DFT results

We ran PBEsol, harmonic on tetragonal lithium aluminate (LiAlO2) (I4$_1$/amd) and found that its ratio of the lowest phonon gap's upper edge to its lower (1 if there is no gap) by PBEsol is 1, its zero-point energy by PBEsol is 84.8 meV per atom and its vibrational entropy at 298 K by PBEsol is 47.6 J/(mol K). Experimentally, LiAlO2 (phase not stated) has a standard entropy of 53.3 J/(mol K) (298 K).

When ruthenium (Ru) is calculated with PBEsol, the lowest optical phonon at the zone centre (negative if imaginary) is 196.4 cm⁻¹, the mean linear thermal expansion coefficient at 300 K is 5.775 10⁻⁶/K, the thermal expansion coefficient across the c axis at 300 K is 5.195 10⁻⁶/K, the thermal expansion coefficient along the c axis at 300 K is 6.935 10⁻⁶/K, the mean Grüneisen parameter at 300 K is 2.060 and the heat capacity at constant pressure at 300 K is 23.78 J/(mol K). Measurements on it find a linear thermal expansion coefficient of 6.4 10⁻⁶/K (polycrystal, 298 K, CRC Handbook value), a linear thermal expansion coefficient of 6.7 10⁻⁶/K (hcp, in the basal plane, 300 K), a linear thermal expansion coefficient of 8.8 10⁻⁶/K (hexagonal, along c, 323 K) and a heat capacity of 24.2 J/(mol K) (298 K).

When hexagonal silicon carbide (SiC) (P$\bar{6}$m2) is calculated with PBEsol, the entropy at 298.15 K is 19.536 J/(mol K). In experiments on SiC (α, P63mc), the standard entropy is 16.62 J/(mol K) (298 K).

When tetragonal ThRuSn (P4/nmm) (element: Sn) is calculated with PBEsol, harmonic, the ratio of the lowest phonon gap's upper edge to its lower (1 if there is no gap) by PBEsol is 1, the zero-point energy by PBEsol is 24.1 meV per atom, the vibrational entropy at 298 K by PBEsol is 117.6 J/(mol K), the harmonic heat capacity at 298 K by PBEsol is 72.0 J/(mol K), the mean frequency of Sn's vibrations by PBEsol is 142 cm⁻¹ and the root-mean-square displacement of Sn along one axis at 298 K by PBEsol is 0.078 Å.